* rutile SnO2 (P42/mnm), +1.5% biaxial strain in the (100) plane, other dimensions held: QSGW theoretical band gap 3.46 eV; vs measured: unstrained SnO2 (tetragonal, P42/mnm): band gap = 3.6 eV
* V3ZnN (No. 63): r2SCAN theoretical band gap 0.00 eV
* LaAgNiZn (No. 160): LDA theoretical band gap 0.00 eV
* Ba2Ga5Sn3 (No. 15): HSE06 theoretical band gap 0.00 eV
* NiPt3 (No. 123): r2SCAN theoretical band gap 0.00 eV
* Ti3Ag2 (No. 139): HSE06 theoretical band gap 0.00 eV
* GaCr4N3 (No. 63): HSE06 theoretical band gap 0.00 eV
* zinc-blende MnSe (F-43m): r2SCAN theoretical band gap 2.20 eV; vs measured: MnSe (F-43m): band gap = 3.4 eV (film)